Experimental results

formula, source, unit cell volume [Å³]
"MnCe3AlS7 (P63, 24 atoms per cell)", experimental, 534
"PtSb (NiAs type, P63/mmc, 4 atoms per cell, composition may deviate from nominal)", experimental, 81
"BaRuO3 (9R, R-3m, hexagonal axes, 45 atoms per cell)", experimental, 618
"BaH5C3SO6 (P21/m, 64 atoms per cell, 295 K, diffraction)", experimental, 724
"Ti5Si3 (D8_8, Mn5Si3 type, P63/mcm, 16 atoms per cell)", experimental, 249
"CeP5O14 (Pmna, 80 atoms per cell, 293 K, diffraction)", experimental, 1050
"LiNbO3 (R-3c, hexagonal axes, Z = 6, diffraction)", experimental, 309
"Cs2SnCl6 (Fm-3m, Z = 4, diffraction)", experimental, 1110